First-principles data

[r²SCAN] Ti4Ir2Pt3 (C2/m): E_above_hull = 72 meV per atom, cohesive energy per atom = 6.48 eV atom⁻¹, D(E_F) = 0.62 per eV per atom, bare Sommerfeld coefficient = 13.23 mJ/(mol K²), volumetric mass density = 14.15 g/cc, E_form (SOC) = -0.910 eV atom⁻¹
[r²SCAN] orthorhombic Cs2H4Zn (Pnma, #62): heat capacity C_v at 50 K = 54.6 J/(mol K), heat capacity C_v at 100 K = 72.8 J/(mol K), heat capacity C_v at 200 K = 95.9 J/(mol K), heat capacity C_v at 298 K = 113.4 J/(mol K), heat capacity C_v at 600 K = 144.2 J/(mol K), heat capacity C_v at 1000 K = 161.0 J/(mol K)
[r²SCAN] monoclinic P2Rh3Y (C2/m, #12): E_above_hull = 13 meV per atom, cohesive energy per atom = 5.70 eV atom⁻¹, D(E_F) = 0.28 per eV per atom, bare Sommerfeld coefficient = 3.90 mJ/(mol K²), volumetric mass density = 8.28 g/cc
[PBEsol+DMFT] orthorhombic Mo3Ti (Immm, #71): Sommerfeld coefficient γ = 7.132 mJ/(mol K²)
[a learned potential, harmonic, at constant volume, without any electrons' part, on a structure that the potential relaxed and DFT didn't] monoclinic BaHg2Mg3 (C2/m, #12): harmonic heat capacity at 298 K by a learned potential = 144.0 J/(mol K)
[r²SCAN] orthorhombic CuMgO4Rh (Imma, #74): E_above_hull = 64 meV per atom, cohesive energy per atom = 4.62 eV atom⁻¹, D(E_F) = 0.11 per eV per atom, bare Sommerfeld coefficient = 1.82 mJ/(mol K²), volumetric mass density = 5.65 g/cc
[r²SCAN] tetragonal B2CrMn5Ti2 (P4/mbm, #127): E_above_hull = 72 meV per atom, cohesive energy per atom = 4.44 eV atom⁻¹, D(E_F) = 0.50 per eV per atom, bare Sommerfeld coefficient = 11.8 mJ/(mol K²), volumetric mass density = 6.51 g/cc
[r²SCAN] monoclinic Al5Fe6Ta (P2/m, #10): E_above_hull = 72 meV per atom, cohesive energy per atom = 4.69 eV atom⁻¹, D(E_F) = 0.51 per eV per atom, bare Sommerfeld coefficient = 14.5 mJ/(mol K²), volumetric mass density = 7.16 g/cc, E_form (SOC) = -0.195 eV atom⁻¹
[r²SCAN] SrRhC2 (Amm2): E_above_hull = 30 meV per atom, cohesive energy per atom = 5.78 eV atom⁻¹, D(E_F) = 0.21 per eV per atom, bare Sommerfeld coefficient = 2.00 mJ/(mol K²), volumetric mass density = 5.73 g/cc
[PBEsol+DMFT] trigonal CuGa2S4 (P-3m1, #164): Sommerfeld coefficient γ = 6.629 mJ/(mol K²)
[r²SCAN+DMFT at 600 K with a fixed double counting] La8CoNi2 (C2/m): smaller of the magnetic-ion shares of the valence and conduction band edge states in DMFT, taken as 0 when no gap exists or a wide band sets it = 0.00 %, electronic heat capacity coefficient by DMFT = 21.2 mJ/(mol K²)
[PET-OMAD-S (machine-learned potential)] tetragonal RuTa2 (I4/mmm, #139): wavenumber of the lowest-lying optical phonon at the Brillouin zone centre (negative if imaginary) = 144.3 1/cm, mean linear expansion coefficient α at 300 K = 6.455 ppm/°C, Grüneisen coefficient at a temperature of 300 K = 1.817, C_p(300 K) = 72.69 J/(mol K), entropy at 298.15 K = 108.99 J/(mol K)
[r²SCAN] tetragonal LaSn2Zn (P4/nmm, #129): E_above_hull = 35 meV per atom, cohesive energy per atom = 3.53 eV atom⁻¹, D(E_F) = 0.42 per eV per atom, bare Sommerfeld coefficient = 3.92 mJ/(mol K²), volumetric mass density = 7.05 g/cc, E_form (SOC) = -0.554 eV atom⁻¹
[PBEsol+DMFT] trigonal CGe3SnV3 (P3m1, #156), fixed SnSi3CGe3 cell: Sommerfeld coefficient γ = 59.144 mJ/(mol K²)
[r²SCAN, harmonic, at constant volume] tetragonal N5Nb4 (I4/m, #87): C_v (r2SCAN, harmonic, T = 298 K) = 167.4 J/(mol K)
[r²SCAN+U] tetragonal CrIrO6Sn (P42nm, #102): vibrational entropy at 50 K = 5.4 J/(mol K), vibrational entropy at 100 K = 27.9 J/(mol K), vibrational entropy at 200 K = 86.4 J/(mol K), vibrational entropy at 298 K = 143.1 J/(mol K), vibrational entropy at 600 K = 272.7 J/(mol K), vibrational entropy at 1000 K = 380.7 J/(mol K)
[r²SCAN] tetragonal CeIrPtSi2 (P4/nmm, #129): E_above_hull = 0.0 meV per atom, cohesive energy per atom = 6.41 eV atom⁻¹, D(E_F) = 0.44 per eV per atom, bare Sommerfeld coefficient = 5.15 mJ/(mol K²), volumetric mass density = 11.16 g/cc, E_form (SOC) = -1.179 eV atom⁻¹
[r²SCAN] Ca5Si2N6 (C2/c): vibrational entropy at 50 K = 13 J/(mol K), vibrational entropy at 100 K = 55 J/(mol K), vibrational entropy at 200 K = 152 J/(mol K), vibrational entropy at 298 K = 238 J/(mol K), vibrational entropy at 600 K = 426 J/(mol K), vibrational entropy at 1000 K = 584 J/(mol K)
[PBEsol+DMFT] hexagonal CoHf6S2 (P-62m, #189): Sommerfeld coefficient γ = 12.033 mJ/(mol K²)
[r²SCAN] theta-Al2Cu: vibrational entropy at 50 K = 4.2 J/(mol K), vibrational entropy at 100 K = 20.7 J/(mol K), vibrational entropy at 200 K = 55.8 J/(mol K), vibrational entropy at 298 K = 81.9 J/(mol K), vibrational entropy at 600 K = 131.7 J/(mol K), vibrational entropy at 1000 K = 169.5 J/(mol K)
[PBEsol+DMFT] hexagonal O3PbRu (P63mc, #186): Sommerfeld coefficient γ = 19.905 mJ/(mol K²)
[r²SCAN+U, harmonic] triclinic Li4MoO5 (P-1, #2): ratio of upper to lower edge of the lowest phonon band gap (r2SCAN+U, 1 if no gap) = 1, r2SCAN+U ZPE = 72.5 meV per atom, S_vib (298 K, r2SCAN+U) = 159 J/(mol K), harmonic C_V per unit volume at 298 K from r2SCAN with a Hubbard U correction = 3.49 MJ/(m³·K)
[PBEsol+DMFT] tetragonal InNi6Ta (P4/mmm, #123): Sommerfeld coefficient γ = 3.216 mJ/(mol K²)
[r²SCAN] triclinic Pr2(C2O4)(HPO3)2·4H2O (P-1, #2): vibrational entropy at 50 K = 51 J/(mol K), vibrational entropy at 100 K = 150 J/(mol K), vibrational entropy at 200 K = 333 J/(mol K), vibrational entropy at 298 K = 483 J/(mol K), vibrational entropy at 600 K = 822 J/(mol K), vibrational entropy at 1000 K = 1125 J/(mol K)
[r²SCAN] tetragonal AuBiPd6 (P4/mmm, #123): E_above_hull = 10 meV per atom, cohesive energy per atom = 3.96 eV atom⁻¹, D(E_F) = 0.69 per eV per atom, bare Sommerfeld coefficient = 13.04 mJ/(mol K²), volumetric mass density = 13.28 g/cc, E_form (SOC) = -0.147 eV atom⁻¹
[PBEsol+DMFT] cubic AlN4Ti3 (Pm-3m, #221): Sommerfeld coefficient γ = 8.688 mJ/(mol K²)
[r²SCAN] CaY3In2 (Pmma): E_above_hull = 0.0 meV per atom, cohesive energy per atom = 3.71 eV atom⁻¹, D(E_F) = 0.45 per eV per atom, bare Sommerfeld coefficient = 6.36 mJ/(mol K²), volumetric mass density = 5.16 g/cc
[PBEsol+DMFT] cubic NbTiV4 (F-43m, #216): Sommerfeld coefficient γ = 43.458 mJ/(mol K²)
[r²SCAN] orthorhombic Au5Ni (Amm2, #38): E_above_hull = 88 meV per atom, cohesive energy per atom = 3.54 eV atom⁻¹, D(E_F) = 0.46 per eV per atom, bare Sommerfeld coefficient = 6.42 mJ/(mol K²), volumetric mass density = 17.41 g/cc, E_form (SOC) = 0.079 eV atom⁻¹
[PET-MAD, anharmonic (SCPH), at 300 K, on a structure that the potential relaxed and DFT didn't] Sr2Nb5O9 (P4/mmm), temperature: 300: volume at 300 K from SCPH with a machine-learned potential = 13.10 Å^3/atom, vibrational entropy at 300 K from SCPH with a machine-learning potential = 368 J/(mol K) [lab value: volume = 12.90 Å³/atom (293 K, diffraction)]
[r²SCAN] Sr2Ag4ZnGa3 (P-4m2): E_above_hull = 57 meV per atom, cohesive energy per atom = 2.79 eV atom⁻¹, D(E_F) = 0.53 per eV per atom, bare Sommerfeld coefficient = 12.5 mJ/(mol K²), volumetric mass density = 6.71 g/cc
[r²SCAN] tetragonal B2Fe2Y (I4/mmm, #139): E_above_hull = 48 meV per atom, cohesive energy per atom = 5.51 eV atom⁻¹, D(E_F) = 0.33 per eV per atom, bare Sommerfeld coefficient = 3.85 mJ/(mol K²), volumetric mass density = 6.19 g/cc